First-principles data

1. Co4 Si1 Y1(201) surface (Cmmm, #65): r2SCAN work function 4.11 eV
2. Ag1 As2 Nd1 (Pnma, #62): r2SCAN formation energy -0.90 eV/atom
3. Pt1 Rh1 Sb1 (Pnma, #62): r²SCAN+rVV10 volume 16.9 Å³/atom
4. AlP (001) contacted by ScPd3: r2SCAN interface energy 0.44 J/m²
5. Cmc21 BaMgF4(010) on Pbam PbZrO3(001): r²SCAN+rVV10 work of separation 0.864 J/m², shortest distance across 2.24 Å, interface dipole -0.221 eV
6. Cu3Ag (C2/m): r2SCAN elastic constant (C44) 60.0 GPa, elastic constant (C55) 49.4 GPa, elastic constant (C66) 53.9 GPa, elastic constant (C15) 30.7 GPa, elastic constant (C25) -6.7 GPa, elastic constant (C35) -25.5 GPa
7. MgC2O4·2H2O (Fddd): HSE06 electronic permittivity 2.22, refractive index 1.49, birefringence 0.189, reflectance below the gap 0.039, electronic polarisability 8.70 Å³ per formula unit
8. In1 Pt1 Si2 (P2/m, #10): r2SCAN magnetic moment 0.00 μB/atom
9. Ga1 Pt2 Ti1 Zn2 (Pmc21, #26): r2SCAN states at the Fermi level per eV per atom of its element (Ti 3d) 0.83, states at the Fermi level per eV per atom of its element (Pt 5d) 0.14, states at the Fermi level per eV per atom of its element (Zn 3d) 0.007, states at the Fermi level per eV per atom of its element (Ga 4s) 0.046, states at the Fermi level per eV per atom of its element (Ga 4p) 0.23
10. Ca2 Hf3 O8(31-1) surface (C2/m, #12), outermost layer O, subsurface O and HfO, from the bulk band edges: HSE06 surface electron affinity 1.75 eV
11. Ca2Ir2GaAl3 (Cm): r2SCAN formation energy -0.74 eV/atom
12. Pb3 S1 Se3 Sn1 (Amm2, #38), neutral missing Se atom (VSe) (next to 4 Pb and 2 Sn), 32-atom cell, from the pure elements: PET-MAD-S 1.6 (machine-learned potential) formation energy 2.51 eV
13. Ge2 S3 Se1 (Pm, #6), +1% biaxial strain in the (100) plane: rVV10 (remark: without LO-TO splitting) highest zone-center phonon 336 cm-1
14. half-Heusler TiCoAs(100) surface, outermost layer half a layer of Co, subsurface TiAs: r2SCAN outer atoms move out from slab middle (Co) -0.25 Å
15. Al1 Sc1 Se5 Sr2 (Cmc21, #36): HSE06 calculated least direct gap 2.55 eV, calculated band gap with spin-orbit coupling 2.29 eV, calculated least direct gap with spin-orbit coupling 2.43 eV
16. F6 Ge1 K2 (P-3m1, #164): r2SCAN highest polar longitudinal frequency 646 cm-1
17. B4 La2 O9 (P-1, #2): r2SCAN elastic constant (C45) -6.0 GPa, elastic constant (C46) -0.5 GPa, elastic constant (C56) -23.6 GPa
18. sulvanite Cu3NbTe4, Nb self-interstitial (Nb_i): r²SCAN+rVV10 with HSE06 band edges zero phonon line (hole capture at charge 0) 1.03 eV, relaxation energy (hole capture at charge 0) 0.04 eV, emission peak if radiative (hole capture at charge 0) 0.99 eV, emission width at 300 K (hole capture at charge 0) 0.11 eV
19. Ag1 Sc1 Se3 Sr1 (P21/m, #11): r²SCAN with spin–orbit coupling (remark: The undoped crystal's own electrons and holes change the coefficient by 10 μV/K or more up to 10¹⁸ per cm³ at 900 K, and the second set's often at heavier doping and lower temperature too. Those values hang on the gap, and on giving electrons and holes the same relaxation time. r2SCAN usually makes a gap too narrow. HSE06 gives these bands a gap of 1.40 eV) undoped carriers of each sign (600 K) 1.1e+16 per cm³, undoped carriers of each sign (900 K) 3.9e+17 per cm³
20. Cd1 Cs1 F6 Ni1 Rb1 (F-43m, #216): r2SCAN (remark: not the ground state) transverse speed of sound in a polycrystal 2.576 km/s, elastic Debye temperature 342.4 K
21. Ba2SrMoO6 (Fm-3m): r2SCAN electrons per atom (filled shells, Ba 5p) 5.9, band centre from the valence band top (filled shells, Ba 5p) -11.27 eV, electrons per atom (filled shells, Mo 4d) 3.3, band centre from the valence band top (filled shells, Mo 4d) -3.86 eV, electrons per atom (filled shells, O 2p) 5.1, band centre from the valence band top (filled shells, O 2p) -1.67 eV
22. C6H4MoN6O8Zn2 (I-42m, #121): r²SCAN+rVV10 vibrational free energy (50 K) 144 meV/atom, vibrational free energy (100 K) 142 meV/atom, vibrational free energy (200 K) 132 meV/atom, vibrational free energy (298 K) 118 meV/atom, vibrational free energy (600 K) 49 meV/atom, vibrational free energy (1000 K) -87 meV/atom
23. As3 La4 O4(100) surface (Amm2, #38), outermost layer half a layer of LaO, subsurface As: r2SCAN tensile surface stress averaged over directions 0.4 N/m
24. C12H8Cl5NO (P-1): r²SCAN+rVV10 formation energy -0.16 eV/atom
25. Bi1 La1 Rh2 (Pnma, #62): r2SCAN absorption of a small sphere in water (400 to 700 nm) 18 μm²/μm³, absorption of a small sphere in water (700 to 1350 nm) 5.0 μm²/μm³
26. Co8 Hf1 Sc3 (R3m, #160): r2SCAN log moment slope with log volume 1.59, hydrostatic bulk modulus 147 GPa
27. Cu1 O1 Sb1 Se2 Sr1 (P21/m, #11), missing Sr atom (VSr), in the growth that favours it most: r²SCAN with HSE06 band edges (remark: further charges may be stable) formation energy with Fermi level at valence band top (charge 0) 2.51 eV, formation energy with Fermi level at valence band top (charge -2) 2.72 eV
28. Au4Si (C2221), (001) surface, 11.7 Å film: r2SCAN density of states within about 0.2 eV of the Fermi level 0.291 states/eV per atom
29. white P (P-1): r²SCAN+rVV10 volume 25.9 Å³/atom [lab value: volume = 26.47 Å³/atom (158 K, diffraction)]
30. B2 Ca1 Te4 (I4/m, #87): PBEsol (remark: doubtful) mean electronic relative permittivity 9.672, long-wavelength refractive index (mean over directions) 3.110
31. Cr1 Mg1 O7 P2 (C2, #5): r²SCAN+U distance to the next valence band of its spin 0.61 eV
32. Fe2 I8 K1 Pd1 (P-1, #2): r²SCAN+U+rVV10 field gradient Vzz (K) -1.33 ×10²¹ V/m², field gradient's asymmetry (K) 0.29, quadrupole coupling size (K) 1.94 MHz, highest NQR line (K) 0.984 MHz, field gradient Vzz (Fe) 16.7 ×10²¹ V/m², field gradient's asymmetry (Fe) 0.15